{"formula": "InGaPAs", "sg": "#156", "xc": "PBEsol", "remark": "without LO-TO splitting", "highest Γ-point phonon frequency [1/cm]": 338}
{"formula": "Sr2Sb2O2Se3", "sg": "C2/c", "xc": "r²SCAN", "D_calc [g/cm3]": 5.06, "decomposition energy (negative if stable) [meV per atom]": -23, "cohesive energy per atom [eV per atom]": 4.12}
{"formula": "MoReS2Se2", "sg": "#187", "case": "uniaxial strain ∥ [1-100]: -1%", "xc": "r²SCAN+D3(BJ)", "density of states within about 0.2 eV of the Fermi energy [states/eV per atom]": 0.358}
{"formula": "TiRhCuIn", "sg": "F-43m", "xc": "r²SCAN", "D_calc [g/cm3]": 8.91, "cohesive energy per atom [eV per atom]": 4.53, "DOS at the Fermi level [per eV per atom]": 0.78}
{"formula": "cotunnite-type barium difluoride", "case": "gap: HSE06", "xc": "the Bethe-Salpeter equation (on r²SCAN's bands)", "BSE binding energy of the lowest singlet exciton [eV]": 1.200}
{"formula": "ZrIBr", "sg": "#62", "xc": "HSE06", "calculated band gap [eV]": 0.9}
{"formula": "LaPdSnH2", "sg": "#194", "xc": "r²SCAN+rVV10", "D_calc [g/cm3]": 7.71, "decomposition energy (negative if stable) [meV per atom]": 5, "cohesive energy per atom [eV per atom]": 4.10, "DOS at the Fermi level [per eV per atom]": 0.27}
{"formula": "Y2Al2I", "sg": "P63/mmc", "xc": "r²SCAN", "e-ph-limited resistivity at 300 K, minimised over current direction [uOhm cm]": 19.41, "resistivity anisotropy ρ_max/ρ_min": 12.71, "phonon-limited resistivity at 77 K from the Ziman formula (r2SCAN) [uOhm cm]": 4.74, "phonon-limited (1/ρ)(dρ/dT) at T = 300 K from r2SCAN [% per K]": 0.36, "Drude mean free time of electrons at 300 K from the r2SCAN functional [fs]": 17.4, "r2SCAN plasma frequency [eV]": 3.17}
{"formula": "InTaO3", "sg": "Fd-3m", "xc": "r²SCAN", "V/N [Å³/atom]": 15}
{"formula": "KBi2Te3", "sg": "#164", "xc": "r²SCAN", "net magnetic moment μ [Bohr magnetons per atom]": 0.0}
{"formula": "Li2C3Se", "sg": "R32", "xc": "r²SCAN", "net magnetic moment μ [Bohr magnetons per atom]": 0.0}
{"formula": "Mg2SnSiO6", "sg": "#146", "xc": "rigid-ion Morse (force field)", "V/N [Å³/atom]": 10}
{"formula": "In4P3Sb", "sg": "#215", "xc": "GFN1-xTB (tight binding)", "Hill-averaged shear modulus GH [GPa]": 15.62, "aggregate Young's modulus Y (VRH) [GPa]": 43.24, "elastic stiffness c11 [GPa]": 78.93, "elastic stiffness c12 [GPa]": 54.04, "elastic stiffness c44 [GPa]": 18.18, "νH": 0.384}
{"formula": "Sr4Mn3O9", "sg": "#8", "xc": "HSE06", "Eg (HSE06) [eV]": 2.91}
{"formula": "LiClO3", "sg": "Pmn21", "experimental value": "LiClO3 (phase not stated): formation enthalpy = -369 kJ/mol (298 K)", "xc": "r²SCAN", "formation energy [eV per atom]": -0.7}
{"formula": "CsLiMoO4", "sg": "I-4", "xc": "r²SCAN+rVV10", "V/N [Å³/atom]": 20}
{"formula": "K2OsO2(OH)4", "sg": "I4/m", "xc": "r²SCAN+rVV10", "formation energy [eV per atom]": -1.4}
{"formula": "MgTe", "sg": "F-43m", "experimental value": "MgTe (P63mc): volume = 33.00 Å³/atom (diffraction)", "xc": "PBEsol", "V/N [Å³/atom]": 33}
{"formula": "KFeSe2", "sg": "C2/m", "xc": "r²SCAN", "effective hole mass mh* along the direction of largest mass [mₑ]": 11.273, "energy separation between the highest and second-highest valence bands at the VBM k-point [eV]": 0.43}
{"formula": "GaAlSb2", "sg": "#156", "xc": "PBEsol", "softest optical mode frequency at q = 0 (negative if unstable) [1/cm]": 40.68, "average lattice thermal conductivity at 300 K [W/m-K]": 25.32, "lattice thermal conductivity perpendicular to the c axis at 300 K [W/m-K]": 27.21, "c-axis phonon thermal conductivity κph at T = 300 K [W/m-K]": 21.54, "direction-averaged lattice contribution to the thermal conductivity at 300 K with every element isotopically pure [W/m-K]": 25.80}
{"formula": "NdHg6As", "sg": "P4/nmm", "xc": "r²SCAN", "V/N [Å³/atom]": 27}
{"formula": "Rb3GaF6", "sg": "Fm-3m", "xc": "r²SCAN, of the electrons alone, at long wavelengths", "n": 1.428, "birefringence": 0.000}
{"formula": "Lu2HfO5", "sg": "Cc", "xc": "HSE06", "calculated minimum direct energy gap [eV]": 6.26}
{"formula": "Y2Pd2In", "sg": "#127", "xc": "PBE", "modulus of rigidity [GPa]": 32.7, "E [GPa]": 87}